crystal  space group  method  difference between the band gap and the estimated Ce³⁺ emission energy (E_g − E_em) [eV]
Ca2P2Se6  P21/c  derived from HSE06, and from an estimate of Ce³⁺'s light (PBEsol ΔSCF and a learned potential's force constants, scaled to measurement)  0.73